orthorhombic RhY2SbO7 (Imma), at 600 K | r2SCAN | median mean free path of heat carriers: 32 nm | median group velocity vg of the heat carriers: 3.7 km/s | τ_median of heat-conducting phonons: 8.3 ps
orthorhombic PtFeO3 (Cmmm) | HSE06 | magnetic moment per atom: 0.6 μ_B/atom
CaNiPd (Imma) | r2SCAN | worst-axis ρ0λ: 17.1 ×10⁻¹⁶ Ω m² | degree of transport spin polarisation: 9 %
monoclinic Ti2InO5 (C2/m) | r2SCAN | mean atomic volume: 13 Å³/atom
orthorhombic TaScB3 (Cmcm) | r2SCAN (remark: metallic, and in good metals electrons carry most of the heat) | Pugh's ratio B/G: 1.08 | speed of sound (longitudinal): 8.08 km/s | transverse speed of sound: 5.20 km/s | mean acoustic wave velocity: 5.71 km/s | T_Debye: 778 K | minimum lattice thermal conductivity: 2.2 W/m-K
monoclinic Bi2Sr2O2Se3 (C2/m), Eu atom occupying a Bi lattice site | r2SCAN with HSE06 band edges | zero-phonon line for electron capture in charge state 0: 0.91 eV | reorganisation energy λ for electron capture by a centre of charge 0: 0.28 eV | ⟨ħω⟩ (e⁻ capture, initial q = 0): 41 meV | Huang–Rhys factor S (lower bound, electron capture, q = 0): 6.8 | classical CC-diagram barrier to nonradiative electron trapping by a defect of charge 0: 0.36 eV | peak emission energy Eem for electron capture at charge 0 (if radiative): 0.63 eV
orthorhombic AgLaSi2 (Cmcm) | r2SCAN | interband contribution to ε2 at 3 eV: 16 | interband contribution to ε2 at 5 eV: 7.6
rhombohedral PdCu3Rb2F12 (R-3m) | r2SCAN+U | maximum local spin magnetic moment μ_spin within a sphere: 0.80 μ_B
tetragonal Ir2TaHfSr (I-4m2) | r2SCAN | Re(ε) at 633 nm: 2.5 | imaginary part of the dielectric function at 633 nm: 14
orthorhombic TiCrZnS4 (Imma) | r2SCAN | Cr NQCC (absolute value): 1.88 MHz | highest-frequency Cr NQR line: 0.973 MHz | electric field gradient Vzz at Ti: -6.28 ×10²¹ V/m² | quadrupole asymmetry parameter for titanium: 0.10 | Ti NQCC (absolute value): 37.5 MHz | highest-frequency Ti NQR line: 8.03 MHz
orthorhombic ZnCd4S4Se (Imm2) | HSE03+SOC | calculated electronic band gap: 1.7 eV
monoclinic Bi2Se3 (C2/m) | r2SCAN+rVV10 | E_above_hull: 61 meV atom⁻¹ | cohesion energy: 3.02 eV/atom | density ρ: 7.56 g/cm3 | E_form (SOC): -0.287 eV/atom; vs experiment: Bi2Se3 (R-3m): cohesive energy 2.62 eV per atom (heats of formation); Bi2Se3 (paraguanajuatite, R-3m): density 7.68 g/cm³ (single crystal); Bi2Se3 (tetradymite type, R-3m): formation enthalpy -140 kJ/mol (273 K)
amorphous Al2O3, Na on Al's site, mean over sites, Fermi level at the valence band's top, against bcc Na and fcc Al | r2SCAN (remark: the same calculation in HSE06 failed its lab check; a learned potential made the glass) | ΔEf (charge state 0): 7.46 eV | ΔEf (charge state -1): 7.94 eV | ΔEf (charge state -2): 8.72 eV
tetragonal Sn2YLi (I4/mmm) | PET-OMat-S (machine-learned potential) | bulk modulus B: 50 GPa
MgSnAsP (Cc) | r2SCAN | powder d_eff: 63.9 pm/V | maximum SHG coefficient d for parallel pump and harmonic polarizations: 89.1 pm/V | Miller coefficient: 0.133 pm/V
tetragonal Ni4Pt3Mn (P4/mmm), +1% biaxial strain in the (001) plane | r2SCAN (remark: not the ground state; doubtful) | mean atomic volume: 13 Å³/atom
monoclinic TiKPSe5 (C2/m) | r2SCAN+rVV10 | formation energy: -0.9 eV/atom
orthorhombic CoFe3 (Cmmm) | r2SCAN + SOC | total spin magnetisation (μ₀M_spin): 2.50 T; vs experiment: CoFe3 (phase not stated): saturation magnetisation 2.504 T (298 K)
tetragonal AlNi2Fe7 (P4/mmm) | r2SCAN | mean atomic volume: 12 Å³/atom
tetragonal Al3N2P (I-4m2) | HISS | wavenumber of the lowest-lying optical phonon at the Brillouin zone centre (negative if imaginary): 196.6 cm-1
β-cristobalite SiO2 (I-42d), +4.5% biaxial strain in the (110) plane | MACE-MPA-0 (machine-learned potential) | wavenumber of the lowest-lying optical phonon at the Brillouin zone centre (negative if imaginary): 71.70 cm-1
Co4MnS8 (C2/m) | r2SCAN | normalized volume derivative of the magnetic moment, (V/M)(dM/dV): 1.65 | bulk modulus −V(∂P/∂V): 60.4 GPa
β-Si3N4, vacancy–P complex (Va_N–P_Si) | HSE06 (remark: P_Si–v_N can rearrange into a lower defect; shallow levels aren't counted) | most positive stable charge state: 2 e | lower limit of the stable charge-state range: -3 e
tetragonal Zn2MgF6 (P42/mnm), (001) surface plane, ZnF2-terminated, with MgF2 beneath | r2SCAN | energy separation of unfilled surface states below the conduction-band bottom: 0.26 eV | half the trace of the surface stress tensor (tensile positive): 0.7 N/m
cubic NbPdBa2O6 (Fm-3m) | r2SCAN | shear modulus G: 26.6 GPa | modulus of elasticity in tension: 75.6 GPa | transverse contraction ratio: 0.42 | density ρ: 6.89 g/cm3 | bulk modulus −V(∂P/∂V): 156 GPa | Ranganathan–Ostoja-Starzewski anisotropy index: 44
icosahedral boron arsenide (B6As), at 300 K | r2SCAN | cubic force at classical thermal amplitudes (% of harmonic): 12 | Γ_4ph as a percentage of Γ_total for heat-carrying phonons: 1 | percentage of κ_lat carried by phonon coherences: 0.00
cubic MgS (F-43m), Al atom occupying a Mg lattice site, in the growth that favours it most | r2SCAN with HSE06 band edges (remark: further charges may be stable) | formation energy for EF in the middle of the band gap: -0.52 eV
CaCu2Al (Pna21), (210) surface | PBEsol | surface formation energy: 1.2 J m-2
orthorhombic VTiP (Pnma) | r2SCAN | second-order elastic constant C11: 353 GPa | second-order elastic constant C12: 147 GPa | second-order elastic constant C13: 94.7 GPa | second-order elastic constant C22: 298 GPa | second-order elastic constant C23: 117 GPa | second-order elastic constant C33: 403 GPa
GeBr2F10 (P21/c) | r2SCAN+rVV10 | maximum phonon frequency: 731 cm-1 | highest long-wavelength LO phonon frequency ωLO: 731 cm-1 | average phonon frequency: 292 cm-1 | ΘD from the first moment of the phonon DOS: 561 K | largest phonon band gap: 39 cm-1 | ZPE: 54.4 meV atom⁻¹
rhombohedral Al2Hf5C3 (R-3m) | r2SCAN | calculated electronic band gap: 0.0 eV
beta-ZnP2 | r2SCAN | mh* (∥ c): 0.18 m₀ | mh* normal to the bc plane: 0.91 m₀ | effective hole mass parallel to b: 7.7 m₀; vs experiment: hole mass 4.27 m_e (along a, exciton reflectivity and transmission spectra)